Tables give the first ionization energy of arsenic (As) as 9.79 eV. For palladium (Pd), the first ionization energy is 8.34 eV. What is the first ionization energy of indium (In)? It is 5.79 eV. The element Es has a first ionization energy of 6.37 eV.